DFT (r2SCAN) run on barium titanium sulfide (BaTiS3) [No. 166] finished: calculated E_g = 0.0 eV [experimental value: BaTiS3 (hexagonal room-temperature phase, P63cm): band gap 0.3 eV (300 K, scanning tunnelling spectroscopy)]
DFT (LDA) run on B1 Ga1 P2 [No. 160], +1.8% shear deformation between [0001] and [1-100] finished: calculated E_g = 0.2 eV
hybrid DFT (HSE06) run on sodium barium arsenide (NaBaAs) [No. 189] finished: calculated E_g = 1.4 eV
DFT (PBE) run on manganese titanium fluoride (MnTiF6) [No. 148] finished: calculated E_g = 1.5 eV
r2SCAN+rVV10 run on Ag2 Br6 Ge1 [No. 12] finished: calculated E_g = 0.6 eV
hybrid DFT (HSE06) run on Ag1 At2 Fr1 [No. 140] finished: calculated E_g = 2.6 eV
AM05 run on cesium lead tin bromide (Cs2PbSnBr6) [No. 123] finished: calculated E_g = 1.1 eV
GW (G0W0@PBE) run on rutile GeO2 [P42/mnm], +3% biaxial strain in the (001) plane finished: calculated E_g = 3.4 eV [experimental value: unstrained GeO2 (rutile, P42/mnm): band gap 4.68 eV]
hybrid DFT (HSE06) run on Mg6 N2 Se1 Si1 [No. 123] finished: calculated E_g = 0.7 eV
hybrid DFT (HSE06) run on calcium magnesium tungsten oxide (Ca2MgWO6) [No. 146] finished: calculated E_g = 4.9 eV
G0W0 with spin-orbit coupling run on cesium lithium yttrium iodide (Cs2LiYI6) [No. 225] finished: calculated E_g = 5.0 eV
GW (G0W0@PBEsol) run on gallium phosphide (GaP), biaxially strained by +0.75% in the (001) plane finished: calculated E_g = 1.9 eV [experimental value: unstrained GaP (cubic, F-43m): band gap 2.26 eV (300 K)]
DFT (PBEsol) run on As2 B1 Ga1 [No. 160], biaxially strained by -2.25% in the (0001) plane finished: calculated E_g = 0.0 eV
GW (G0W0@PBE) run on AlBN2 [R3m], -2% biaxial strain in the (11-20) plane finished: calculated E_g = 4.6 eV
hybrid DFT (HSE06) run on lanthanum thorium tin telluride (La2ThSnTe3) [No. 9] finished: calculated E_g = 0.0 eV
r2SCANh run on Ba2ThTiO6 [Fm-3m] finished: calculated E_g = 4.2 eV